AgPt<sub>2</sub>Ru (space group P4/mmm); GGA-PBEsol; elastic constant C<sub>13</sub>: 175.1 GPa; elastic constant C<sub>33</sub>: 298.7 GPa; elastic constant C<sub>44</sub>: 86.31 GPa; Drude plasma energy ħω_p averaged over directions: 6.188 eV; ab-plane unscreened plasma frequency: 6.680 eV; ħω_p,c: 5.061 eV
Ga<sub>2</sub>GeSe (space group I-42d); strained cells' levels (r2SCAN, without spin-orbit coupling); CBM deformation potential E<sub>def</sub>: 7.5 eV
Rb2PtRh2S4 (space group Fmmm); r²SCAN; atomic volume: 24.3 Å3/atom
Au<sub>4</sub>Mg<sub>4</sub>Sr<sub>3</sub> (space group Immm); r2SCAN+SOC; DOS within ~0.4 eV of E<sub>F</sub>: 0.453 states/eV per atom
chalcopyrite zinc tin diphosphide, -1% equibiaxial strain in (001); GGA-PBEsol; atomic volume: 22.1 Å3/atom
RhGe (space group Pnma); AM05; atomic volume: 14.8 Å3/atom; vs measured: volume = 15.01 Å³/atom (diffraction)
K3Ta2S11 (space group C2/c), (11-1) surface, ending in KS over KS and S, from the bulk band edges; HSE06; VBM depth below vacuum: 5.15 eV
RhC6N6H3 (space group P-31m), +2.4% biaxial strain in the (0001) plane; PET-OMat-S (machine-learned potential); atomic volume: 14.2 Å3/atom
Ru<sub>2</sub>BiO<sub>6</sub> (space group P-31m), (0001) facet, terminated by a half-occupied layer of Bi over 3 O, from the bulk band edges; r²SCAN; VBM depth below vacuum: 4.28 eV
CsLi2P (space group R-3m); PBEsol+D3(BJ); elastic constant C<sub>13</sub>: 1.16 GPa; elastic constant C<sub>33</sub>: 51.43 GPa; elastic constant C<sub>44</sub>: 7.86 GPa; polycrystalline Poisson's ratio ν (Hill average): 0.205
SnMnZnSe<sub>4</sub> (space group Imma); r²SCAN; net magnetic moment μ: 0.00 μB per atom
In2ScAlAs4 (space group R3m); PET-OMAD-S (machine-learned potential); formation energy from the elements: -0.39 eV per atom
SbO<sub>5</sub>As (space group P2<sub>1</sub>2<sub>1</sub>2<sub>1</sub>); r²SCAN; zz component of the Sb electric-field-gradient tensor in its principal axis system: 7.52 ×10²¹ V/m²; Sb-site field-gradient asymmetry parameter: 0.57; Sb quadrupolar coupling constant C<sub>Q</sub> (absolute value): 98.7 MHz; frequency of the uppermost Sb NQR line: 28.0 MHz; zz component of the As electric-field-gradient tensor in its principal axis system: 2.23 ×10²¹ V/m²; As-site field-gradient asymmetry parameter: 0.72
amorphous Hf60Si40 oxynitride with 50% N; r2SCAN+rVV10 (remark: a learned potential made the glass); specific heat capacity in the harmonic approximation at 500 K: 0.384 kJ/(kg K); specific heat capacity in the harmonic approximation at 600 K: 0.403 kJ/(kg K)
Li2CePuS4 (space group P2/m); HSE06; calculated energy gap: 1.99 eV
Y5GaAl4 (space group P4/mmm); r²SCAN; number of electrons in occupied 3p states per Al atom: 2.1; occupied Al 3p band center relative to the Fermi level: -2.29 eV
C<sub>6</sub>H<sub>4</sub>Cl<sub>2</sub>N<sub>2</sub>O<sub>2</sub> (space group P2<sub>1</sub>/c); r2SCAN+rVV10; energy above the convex hull: 400 meV per atom; cohesion energy: 4.75 eV per atom; D<sub>calc</sub>: 1.84 g/cm3
LaNi2B2C (space group I4/mmm), neutral B vacancy, B-rich; r²SCAN; E<sub>f</sub>: 2.79 eV
SnIrSe<sub>4</sub> (space group C2/m), -0.8% equibiaxial strain in (100); rVV10; lowest q = 0 optical phonon frequency ν<sub>opt</sub> (minus sign if imaginary): 57.35 1/cm
CrNa<sub>3</sub>H<sub>6</sub> (space group C2/m); PET-OMat-S (machine-learned potential); atomic volume: 11.5 Å3/atom
YZr2N3 (space group I4/mmm); r²SCAN; plasma frequency: 6.18 eV; rms Fermi velocity ⟨v_F²⟩^(1/2): 8.57 ×10⁵ m/s; bulk resistivity × electron mean free path: 11.5 ×10⁻¹⁶ Ω m²; min. plasma freq.: 5.21 eV; max. plasma freq.: 6.61 eV; resistivity scaling figure of merit ρλ for the best axis: 10.2 ×10⁻¹⁶ Ω m²
BaGaBO<sub>3</sub>F<sub>2</sub> (space group P6<sub>3</sub>/m), calculated at 300 K; r²SCAN; lattice component of thermal conductivity (κ<sub>l</sub>): 2.4 W m-1 K-1; isotopically pure lattice thermal conductivity: 2.4 W m-1 K-1; lattice thermal conductivity at a grain size of 100 nm: 1.9 W m-1 K-1; lattice component of thermal diffusivity: 0.98 mm²/s; volumetric heat capacity at constant volume: 2.42 MJ/(m³ K); heat-capacity-weighted relative anharmonic linewidth (% of phonon frequency): 2.8
GdEuLiSe<sub>3</sub> (space group C2/m); r2SCAN+rVV10; net magnetic moment μ: 0.00 μB per atom
PtLi<sub>2</sub>Sb (space group F-43m); r²SCAN; phonon-limited resistivity at 300 K along the most conductive direction (r2SCAN): 16.60 μΩ-cm; r2SCAN electrical resistivity anisotropy ratio (max/min): 1.00; ρ<sub>ph</sub>(77 K) from Ziman's resistivity formula: 3.29 μΩ-cm; temperature coefficient of the phonon-limited resistivity at 300 K in r2SCAN: 0.355 % per K; electron transport lifetime τ<sub>tr</sub> at 300 K (Drude model, r2SCAN): 7.7 fs; intraband plasma energy at the r2SCAN level: 6.19 eV
rock salt titanium(IV) carbide (space group Fm-3m); PET-OMAD-S (machine-learned potential); modulus of rigidity (Hill average): 157.2 GPa; Hill-averaged Young's modulus: 396.6 GPa; elastic constant C<sub>11</sub>: 543.1 GPa; elastic constant C<sub>12</sub>: 143.8 GPa; elastic constant C<sub>44</sub>: 133.9 GPa; polycrystalline Poisson's ratio ν (Hill average): 0.261; vs measured: shear modulus = 182 GPa (cubic, polycrystal, 293 K), Young's modulus = 440 GPa, C11 = 524.5 GPa (single crystal, 298 K), C12 = 110 GPa (single crystal), C44 = 175 GPa (cubic, single crystal, 298 K), Poisson's ratio = 0.19 (face centered cubic)
α-Hg2MoO4 (space group C2/c), at 300 K; r2SCAN+rVV10; cubic anharmonic force as a percentage of the harmonic force at classical thermal displacements: 16; % of heat-carrying phonon scattering from 4ph processes: 18; coherences' conductivity κ<sub>C</sub> as a percentage of total lattice thermal conductivity: 8
ScTiAu4Al2 (space group P4/mmm); r²SCAN; real part of the relative permittivity at 633 nm: 1.9; absorptive part ε<sub>2</sub> of the complex permittivity for 633 nm light: 17
hexalithium disilicate (space group P-42<sub>1</sub>m), conduction electrons; r2SCAN + spin-orbit coupling; absolute Seebeck coefficient S(T = 300 K) at doping level N = 1e+18 cm⁻³: -438 μV/K; absolute Seebeck coefficient S(T = 300 K) at doping level N = 1e+19 cm⁻³: -244 μV/K; absolute Seebeck coefficient S(T = 300 K) at doping level N = 1e+20 cm⁻³: -87 μV/K; absolute Seebeck coefficient S(T = 300 K) at doping level N = 1e+21 cm⁻³: -24 μV/K
GaScBa<sub>2</sub>O<sub>5</sub> (space group Imma), conduction electrons; HSE06 + spin-orbit coupling; absolute Seebeck coefficient S(T = 900 K) at doping level N = 1e+18 cm⁻³: -573 μV/K; absolute Seebeck coefficient S(T = 900 K) at doping level N = 1e+19 cm⁻³: -376 μV/K; absolute Seebeck coefficient S(T = 900 K) at doping level N = 1e+20 cm⁻³: -189 μV/K; absolute Seebeck coefficient S(T = 900 K) at doping level N = 1e+21 cm⁻³: -56 μV/K
NdSiBO5 (space group P31); r²SCAN; density of states effective mass for electrons: 1.8 m_e; electron effective density of states (Nc) at 300 K: 6e+19 cm⁻³; CB1–CB2 separation: 0.01 eV; effective hole mass: 2.6 m_e; hole density-of-states effective mass: 8.8 m_e; effective density of states for holes at T = 300 K: 6.6e+20 cm⁻³
AlCa<sub>3</sub>N<sub>3</sub> (space group Cmcm); r²SCAN; electron m* (∥ a): 0.23 m_e; electron m* (∥ b): 0.28 m_e; electron effective mass along [001]: 0.33 m_e
Ta5Cr2 (space group R-3m), +0.75% biaxial strain in the (0001) plane; PET-OMAD-S (machine-learned potential); atomic volume: 15.9 Å3/atom